r2SCAN predicts that tetragonal NaLiS in P4/nmm, tetragonal (temperature: 300 K) has a lattice thermal conductivity of 4.3 W/(m K), an isotopically pure lattice thermal conductivity of 4.4 W/(m K), a lattice thermal conductivity in 100 nm grains of 3.5 W/(m K), a lattice thermal diffusivity of 2.0 mm²/s, an isochoric heat capacity of 2.10 MJ/(m³ K) and a heat capacity weighted anharmonic linewidth percent of frequency of 2.7.
PBEsol+SOC predicts that Sr2PdPt3Al4 in P-4m2 has a phonon energy below which half of the resistivity at 77 K lies of 7.9 meV.
r2SCAN+rVV10 predicts that orthorhombic SrYAgTe$_3$ in Pnma, orthorhombic has an energy above hull of 0.0 meV/atom, a cohesive energy of 4.26 eV/atom, a density of 5.95 g/cm³ and a formation energy with spin-orbit coupling of -1.423 eV/atom.
r2SCAN predicts that Nb21S8 in I4/m (at 600 K) has a median speed (heat carriers along the best direction) of 2.2 km/s and a median lifetime (heat carriers along the best direction) of 5.0 ps.
SCAN predicts that MnPbO3 in R-3 has a net magnetic moment of 0.00 μB per atom.
r2SCAN gives hexagonal Hf$_2$AlC in P6$_3$/mmc, hexagonal (using the Ta$_2$AlC cell parameters) a density of states within about 0.2 eV of the Fermi level of 0.346 states/eV per atom, a shear modulus (Hill average) of 144.1 GPa, a Young's modulus (Hill average) of 362.2 GPa, an elastic constant C11 of 432.1 GPa, an elastic constant C12 of 139.9 GPa and an elastic constant C13 of 170.4 GPa.
r2SCAN+U predicts that monoclinic Sr$_6$CaMn$_4$O$_{13}$ in P2$_1$, monoclinic has an electron mass (at 14° from c) of 7.6 m_e and an electron mass (at 14° from the normal to the bc plane) of 44 m_e.
r2SCAN gives tetragonal Sc$_2$CoAl$_4$Si$_2$ in I4/mmm, tetragonal a volume of 16.4 Å³ per atom.
r2SCAN+rVV10 predicts that NaTl4I5 in Immm has a mean Bader charge (Na) of 0.87 e, a mean Bader charge (Tl) of 0.58 e and a mean Bader charge (I) of -0.64 e.
r2SCAN+rVV10 predicts that orthorhombic Cs$_2$BaZnBi$_2$ in Pmc2$_1$, orthorhombic has an electrons per atom (filled shells, Bi 6s) of 1.8, a band centre from the Fermi level (filled shells, Bi 6s) of -10.29 eV, an electrons per atom (filled shells, Bi 6p) of 4.7 and a band centre from the Fermi level (filled shells, Bi 6p) of -1.53 eV.
r2SCAN predicts that Co7Pt3 in C2/m has a volume of 12.4 Å³ per atom.
HSE06 predicts that tetragonal ScSbO$_4$ in I4$_1$md, tetragonal has a theoretical least direct gap of 3.03 eV, a theoretical band gap with spin-orbit coupling of 3.04 eV and a theoretical least direct gap with spin-orbit coupling of 3.04 eV.
r2SCAN+SOC predicts that electrons as charge carriers in pabstite (BaSnSi3O9) has a Seebeck coefficient at 300 K (doping 1e+18 per cm³) of -410 μV/K, a Seebeck coefficient at 300 K (doping 1e+19 per cm³) of -219 μV/K and a Seebeck coefficient at 300 K (doping 1e+20 per cm³) of -68 μV/K.
r2SCAN gives monoclinic FrK$_4$F$_5$ in C2/m, monoclinic a mean Bader basin volume (Fr) of 36.9 Å³, a mean Bader basin volume (K) of 20.0 Å³ and a mean Bader basin volume (F) of 18.3 Å³.
r2SCAN gives SnGeO4 in P21/c a bulk modulus of 222 GPa.
r2SCAN gives trigonal InGaWO$_6$ in P$\bar{3}$1c, trigonal a shear modulus of 77.6 GPa, a Young's modulus of 204 GPa, a Poisson ratio of 0.31, a density of 7.54 g/cm³, a hydrostatic bulk modulus of 176 GPa and a universal anisotropy index of 0.20.
r2SCAN+rVV10 gives diamond-cubic Ge an elastic constant C33 of 129 GPa, an elastic constant C44 of 67.9 GPa and an elastic constant C66 of 67.9 GPa. In the lab, it shows a C44 of 66.66 GPa (single crystal, 298 K).
HSE06 gives monoclinic Na$_2$PtS$_3$ in C2/m, monoclinic a theoretical band gap of 2.02 eV.
r2SCAN+rVV10 predicts that Ba4Si3Br2 in P21/c has a volume of 31.8 Å³ per atom. Experimentally, it has a volume of 31.82 Å³/atom (diffraction).
r2SCAN+SOC predicts that monoclinic Na$_2$Sr$_3$ThS$_6$ in C2/m, monoclinic has a valence split off energy of 0.11 eV, a valence spin splitting of 0.00 meV, a valence spin splitting coefficient α of 0.00 eV Å, a conduction spin splitting of 0.00 meV and a conduction spin splitting coefficient α of 0.00 eV Å.
PBEsol gives zincblende MgSe (biaxially strained by -1.2% in the (001) plane) a lowest optical phonon at the zone centre (negative if imaginary) of 272.3 cm⁻¹, a mean lattice thermal conductivity at 300 K of 17.62 W/(m K), a lattice thermal conductivity across the c axis at 300 K of 17.48 W/(m K), a lattice thermal conductivity along the c axis at 300 K of 17.89 W/(m K) and a mean lattice thermal conductivity at 300 K with a single isotope of each element of 18.81 W/(m K).
r2SCAN+U gives rhodonite (CaMn$_4$Si$_5$O$_{15}$) an elastic constant (C45) of -6.8 GPa, an elastic constant (C46) of -6.7 GPa and an elastic constant (C56) of 5.2 GPa.
RPBE predicts that Cu3GeS4 in I-42m (slab: large) has an adsorption energy of COOH by RPBE of -0.45 eV.
r2SCAN gives tetragonal HfCrN in P4/nmm, tetragonal (uniaxial [001] strain of -1%) a lattice constant a of 3.109 Å, a lattice constant c of 7.293 Å, a density of 11.52 g/cm³, a mean distance to the nearest neighbour of 2.111 Å, a shortest distance from Cr to its first shell of neighbours of 2.062 Å and a longest distance from Cr to its first shell of neighbours of 2.062 Å.
r2SCAN+SOC gives hole carriers in trigonal P in P$\bar{3}$m1, trigonal (remark: The undoped crystal's own electrons and holes change the coefficient by 10 μV/K or more up to 10¹⁹ per cm³ at 600 K and up to 10²⁰ at 900 K, and the second set's often at heavier doping and lower temperature too. Those values, of which some even have their sign reversed, hang on the gap, and on giving electrons and holes the same relaxation time. r2SCAN usually makes a gap too narrow. HSE06 gives these bands a gap of 0.81 eV) a highest power factor over relaxation time (300 K) of 14 ×10¹⁰ W/(m K² s), a highest power factor over relaxation time (600 K) of 28 ×10¹⁰ W/(m K² s) and a highest power factor over relaxation time (900 K) of 42 ×10¹⁰ W/(m K² s).
r2SCAN gives monoclinic Tl$_3$Al$_7$S$_{12}$ in P2$_1$, monoclinic an electrons per atom (filled shells, Tl 6s) of 1.9, a band centre from the valence band top (filled shells, Tl 6s) of -3.77 eV, an electrons per atom (filled shells, Tl 6p) of 0.8, an electrons per atom (filled shells, Al 3p) of 1.6, an electrons per atom (filled shells, S 3p) of 4.8 and a band centre from the valence band top (filled shells, S 3p) of -2.43 eV.
r2SCAN+rVV10 predicts that amorphous HfO$_2$-Nb$_2$O$_5$ (molar ratio 96.9:3.1) (remark: a learned potential made the glass) has a Cahill-Pohl minimum thermal conductivity at 300 K of 0.95 W/(m K), a Cahill-Pohl minimum thermal conductivity at high temperature of 1.1 W/(m K), a longitudinal speed of sound of 4.96 km/s and a transverse speed of sound of 2.54 km/s.
PBEsol gives triclinic Y$_2$Se$_2$S in P$\bar{1}$, triclinic a mean electronic relative permittivity of 7.192 and a long-wavelength refractive index (mean over directions) of 2.682.
PBEsol predicts that the (110) surface of Ti5Te4 in I4/m has a surface energy of 0.52 J/m².
PBEsol gives rhombohedral InGaZnO$_4$ in R3m, rhombohedral (uniaxial [11$\bar{2}$0] strain of -1.5%) a theoretical smallest direct gap of 1.141 eV. Experiment gives unstrained InGaZnO4 (R-3m) a band gap of 3.27 eV (powder, optical gap).
r2SCAN gives rhombohedral SmMo$_6$S$_8$ in R$\bar{3}$, rhombohedral a field gradient Vzz (Mo) of 3.37 ×10²¹ V/m², a field gradient's asymmetry (Mo) of 0.98, a quadrupole coupling size (Mo) of 1.79 MHz and a highest NQR line (Mo) of 0.475 MHz.
r2SCAN predicts that rhombohedral LaNiCu$_2$Al$_4$ in R$\bar{3}$m, rhombohedral has a colour CIELAB (L*) of 77, a colour CIELAB (a*) of -1, a colour CIELAB (b*) of 1 and a colour CIELAB (C*) of 1.